DFT results

radium strontium gallium oxide (RaSrGa4O8) (space group Imm2, orthorhombic)
functional: r2SCAN
energy offset between the first and second valence bands: 0.00 eV

C12H16Cl2AgN4O2 (space group P-1)
functional: optPBE-vdW
remark: doubtful: a missing or small moment may come from starting with too little spin, or none
density of states N(E) averaged over approximately E_F ± 0.4 eV: 0.073 states/eV per atom

Sc7Cl12 (space group R3)
functional: r2SCAN
cell volume per atom: 23.0 Å^3/atom

Sc3O4Br (space group Cmcm, orthorhombic)
functional: r2SCAN
optical dielectric constant: 4.39
lowest optical phonon frequency at Γ: 65 cm-1
maximum phonon frequency ω_max at Γ (with NAC): 703 cm-1

Nb-Fe-Ga compound NbFe4Ga (space group F-43m, cubic)
functional: r2SCAN
site-projected magnetic moment of Nb: -0.98 μB
site-projected magnetic moment of Fe: 2.40 μB
site-projected magnetic moment of Ga: -0.08 μB

promethium tungsten oxide (Pm6WO12) (space group R-3, rhombohedral)
functional: r2SCAN
formation energy from the elements: -3.49 eV/atom

BaIrO3 (space group C2/c)
functional: r2SCAN
cell volume per atom: 13.7 Å^3/atom
lab value: BaIrO3 (Pm-3m): volume = 13.79 Å³/atom (diffraction)

thallium(I) chlorate (space group R3m, rhombohedral)
functional: r2SCAN
remark: signs depend on the cell's orientation
electronic contribution to the Pockels coefficient r51: 0.71 pm/V
electronic contribution to the Pockels coefficient r13: 0.61 pm/V
electronic contribution to the Pockels coefficient r22: -0.64 pm/V
electronic contribution to the Pockels coefficient r33: -1.49 pm/V

barium lanthanum tungsten oxide (Ba2LaWO6) (space group C2/m, monoclinic)
functional: HSE06
optical dielectric constant: 4.56
RI: 2.13
optical birefringence: 0.090
electronic zero-frequency reflectivity R(0): 0.131
electronic polarizability α_e: 20.8 Å³ per formula unit

barium lanthanum copper sulfide (BaLaCuS3) (space group Pnma, orthorhombic)
functional: r2SCAN + spin-orbit coupling
remark: The undoped crystal's own electrons and holes change the coefficient by 10 μV/K or more up to 10¹⁸ per cm³ at 900 K, and the second set's often at heavier doping and lower temperature too. Those values hang on the gap, and on giving electrons and holes the same relaxation time. r2SCAN usually makes a gap too narrow
Seebeck coefficient α at 900 K without doping: -536 uV/K

Sr3S2Cl2 (space group C2/m, monoclinic)
functional: r2SCAN+rVV10
electron density-of-states effective mass: 0.91 m_0
effective density of states at the conduction band edge at 300 K: 2.2e+19 cm^-3
ΔE to next CB: 1.21 eV
m_h: 2.3 m_0
m*_DOS,h: 4.3 m_0
effective density of states at the valence band edge at 300 K: 2.3e+20 cm^-3

MnCoPtGa (space group F-43m)
functional: PBEsol
net spin moment: 1.25 Bohr magnetons per atom